MnOF (P41212), at 300 K
functional: r2SCAN+U
median MFP of heat-carrying phonons: 26 nm
median vg of heat-carrying phonons: 3.6 km/s
median τ of heat-carrying phonons: 6.0 ps

titanium monoselenide (TiSe) (#62)
functional: DFT-PBEsol
V/N: 17 Å^3/atom
experiment: volume 17.56 Å³/atom (diffraction)

TaMnRuSi (#216)
functional: DFT-r2SCAN
elastic tensor component C11: 474 GPa
elastic tensor component C12: 174 GPa
elastic tensor component C44: 126 GPa

AuCu2SbS4 (#121), under uniaxial strain of -2% in the [001] direction
functional: DFT-r2SCAN
electronic DOS in a window of about ±0.2 eV centered on the Fermi energy: 0.080 states/eV per atom
E(ε) − E(0): 1.011 meV/atom
tension-positive uniaxial stress: -0.778 GPa

Rb2CdNiF6 (#225)
functional: r2SCAN+U
electron effective mass m*: 0.50 m₀

MoPt (Pmma), -0.5% uniaxial strain along [100]
functional: DFT-HSE06
computed band gap: 0.0 eV

ordered YAs0.75P0.25 (#65)
functional: DFT-r2SCAN
V/N: 24 Å^3/atom

hafnium oxide (HfO2) (#31), shear strain of +2.25% between the [100] and [010] directions
functional: HISS+SOC
computed band gap: 6.3 eV
experiment: unstrained HfO2 (monoclinic, P21/c): band gap 5.8 eV

Fe2Pd3Cu (#123)
functional: DFT-r2SCAN
bare conduction-electron plasma energy Ep: 6.34 eV
lowest of the three principal unscreened plasma energies: 6.06 eV
plasmonic quality factor −ε1/ε2 at 633 nm: 0.28
opaque-surface solar absorptance α_sol: 34 %
daylight transmittance of a 10 nm film: 20 %
hyperbolic bandwidth: 0.00 eV

β-KFeSiO4
functional: r2SCAN+U
heat of formation: -2.4 eV/atom

ZrSeS (#31)
functional: r2SCAN+rVV10
Pugh's ratio B/G: 1.71
longitudinal speed of sound: 3.68 km/s
transverse sound velocity: 2.11 km/s
Debye-averaged speed of sound: 2.34 km/s
characteristic Debye temperature Θ: 240 K
κ_min: 0.52 W/m-K

Pca21 CoAsS(010) on P-4m2 Ga2AsP(001) [zincblende (100)]
functional: r2SCAN+rVV10
minimum atom–atom distance between film and substrate: 2.38 Å